RbDyO2 (#166), Rb interstitial (Rb_i) by DD-RSH-CAM (remark: further charges may be stable; 4f levels left out) -> (+/0) level relative to the valence band maximum 6.23 eV, donor ionization energy (+/0) 0.47 eV
ScZrAsP (#123) by r²SCAN -> color coordinate L* 67, CIE a* -1, CIELAB b* -2, chroma in the CIE L*a*b* colour space 2
amorphous 68SiO2–32GeO2 (mol%) by r2SCAN with HSE06's shift (remark: a learned potential made the glass) -> calculated Tauc gap 5.871 eV, refractive index at 633 nm 1.503
Pd5ZnAl4 (#123) by r²SCAN -> Im ε_inter at ħω = 0.5 eV 42, Im ε_inter at ħω = 0.75 eV 23, Im ε_inter at ħω = 1 eV 7.3, Im ε_inter at ħω = 1.25 eV 3.5, Im ε_inter at ħω = 1.5 eV 2.1, Im ε_inter at ħω = 2 eV 1.8
B1 ZnS by r²SCAN -> atomic volume 16 Å³/atom [expt.: ZnS (10-layer polytype, P63mc): volume = 19.76 Å³/atom (diffraction)]
CaAgGaF6 (P-31c), electrons by HSE06+SOC -> Seebeck coefficient at 300 K and a carrier concentration of 1e+18 cm⁻³ -416 μV/K, Seebeck coefficient at 300 K and a carrier concentration of 1e+19 cm⁻³ -223 μV/K, Seebeck coefficient at 300 K and a carrier concentration of 1e+20 cm⁻³ -71 μV/K
Au3Ag2In (#187) by PBEsol -> lowest Γ-point phonon frequency excluding acoustic modes (imaginary reported as negative) 32.11 cm-1, phonon contribution to the basal-plane electrical resistivity at 300 K 5.913 micro-ohm cm, c-axis resistivity due to electron-phonon scattering at 300 K 6.990 micro-ohm cm, electron-phonon interaction constant lambda 0.286, electron mean free path at 300 K 17.60 nm
IrSiSe (#14) by r²SCAN -> maximum polar LO phonon wavenumber 477 cm-1
La2Am (R-3m) by r²SCAN -> electron occupation of the 5d subshell per lanthanum atom 2.2, E_F-referenced center of mass of the occupied La 5d partial DOS -1.03 eV, electron occupation of the 4f subshell per lanthanum atom 0.1, E_F-referenced center of mass of the occupied La 4f partial DOS -0.77 eV, electron occupation of the 6d subshell per americium atom 1.8, E_F-referenced center of mass of the occupied Am 6d partial DOS -1.14 eV
amorphous Si0.63Mg0.24La0.13O0.883N0.541 by a learned potential -> density 3.405 g/cm^3, number density 78.586 atoms/nm³, cation coordination number (average) 4.611
Zn4V2O9 (P21), Zn on V's site, site 2a at 0.14 0.17 0.0 by r2SCAN with HSE06 band edges -> spectral width of the emission at T = 300 K (e⁻ capture, initial q = -2) 0.52 eV
VMo2W3 (#123), at the lattice parameters of VNb2W3 by r²SCAN -> lowest Γ-point phonon frequency excluding acoustic modes (imaginary reported as negative) 86.51 cm-1
CuAuF6 (#14) by r2SCAN shifted to the HSE06 gap -> calculated onset–gap separation (E_onset − E_gap) 0.26 eV, energy at which direct absorption first reaches 10 per micrometre 1.48 eV, direct absorption coefficient at 589 nm 54 per μm, theoretical maximum power conversion efficiency of a 0.5 μm thick solar cell from direct absorption 25.3 %
Hf5RuZn4 (#123) by r²SCAN -> ρλ along the worst axis 39.4 ×10⁻¹⁶ Ω m²
KNaBi2Ti4O12 (Amm2) by r²SCAN -> energy above the hull (EAH) 20 meV/atom, E_coh 5.61 eV/atom, density 5.59 g/cm^3, formation energy per atom including spin-orbit coupling -2.602 eV/atom
Ti3MoRh (Cmcm), (001) surface, 6.6 Å film by r2SCAN+SOC -> WF 4.5 eV
MgMnH6 (#149) by mTASK (remark: not the ground state) -> harmonic mean of the directional hole effective masses 0.812 m₀, largest single-site spin moment (m_max) 3.453 μB
Cs2NaAsO4 (#11), at T = 300 K by r²SCAN -> intragrain lattice thermal conductivity along a for a grain size of 100 nm 0.73 W/mK, intragrain lattice thermal conductivity along b for a grain size of 100 nm 0.80 W/mK, phonon thermal conductivity in the c direction inside one 100 nm grain 0.64 W/mK
α-ZrNCl (#59) by r2SCAN+rVV10 -> electron occupation of the 4d subshell per zirconium atom 2.0, barycentre of the filled part of the Zr 4d band referenced to the valence band edge E_v -3.37 eV, electron occupation of the 2p subshell per nitrogen atom 4.1, barycentre of the filled part of the N 2p band referenced to the valence band edge E_v -2.61 eV, electron occupation of the 3p subshell per chlorine atom 5.4, barycentre of the filled part of the Cl 3p band referenced to the valence band edge E_v -3.01 eV
MgCdCo2Ni2In2 (#115), pressure: 6 GPa by PBEsol -> atomic volume 14 Å³/atom
CdSb-type ZnAs(010) deposited on fluorite-type HgF2(110) by r2SCAN+rVV10 -> work of separation (WoS) 1.66 J/m², shortest nearest-neighbor distance across the interface 1.96 angstrom
MnRh5Ni2 (#139) by PET-OMat-S (machine-learned potential) -> isotropic shear modulus μ (Hill approximation) 103.1 GPa, VRH Young's modulus 242.0 GPa, c11 205.1 GPa, c12 54.51 GPa, c13 93.62 GPa, c33 227.8 GPa
MoNi2Pd6 (#12) by r²SCAN -> maximum integrated spin magnetization within an atomic sphere 0.54 μB
RbTlAu2Se2 (#38) by r2SCAN+rVV10 -> c-axis electron effective mass 0.24 m₀, electron effective mass along the b axis 1.5 m₀, effective mass of electrons along the crystallographic a axis 1.5 m₀
Cs3LaThSnS6 (#182) by r2SCAN+rVV10 -> density 4.76 g/cm^3, E_compound − E_competing phases 21 meV/atom, E_coh 4.70 eV/atom
YSc3O8 (#8) by LDA -> electron band mass 1.51 m₀
NaSmTiO4 (#129) by r²SCAN -> principal component of the electric field gradient at the sodium site -0.33 ×10²¹ V/m², asymmetry parameter of the electric field gradient at Na 0.00, modulus of the sodium nuclear quadrupole coupling e²Qq/h 0.838 MHz, position of the highest-frequency peak in the sodium NQR spectrum 0.419 MHz, principal component of the electric field gradient at the titanium site 2.33 ×10²¹ V/m², asymmetry parameter of the electric field gradient at Ti 0.00
chalcopyrite CuBSe2 (#122), ε_biax = +1.5% in the (001) plane, all other strains zero by HSE06 -> calculated minimum direct band gap 2.428 eV
SrPtSbO6 (#149), at T = 300 K by r²SCAN -> median group velocity of heat-carrying phonons along the direction of highest thermal conductivity 1.9 km s⁻¹, median lifetime of phonons carrying heat along the best-conducting direction 12 ps
TiAl3-type Pd3Tl by r2SCAN with the RPA's correction -> average E_f of a set of vacancies after RPA correction 1.31 eV
Mg5Rh4Ga2 (#2) by r²SCAN -> mean net atomic charge of Mg from Bader analysis 1.50 e, mean net atomic charge of Rh from Bader analysis -2.01 e, mean net atomic charge of Ga from Bader analysis 0.27 e
C14H12Co3N2O12 (P-1), at 300 K by r2SCAN+rVV10 -> a-axis phonon thermal conductivity κ_ph 2.7 W/mK, lattice thermal conductivity along the b axis 2.5 W/mK, c-axis phonon thermal conductivity k_ph 3.1 W/mK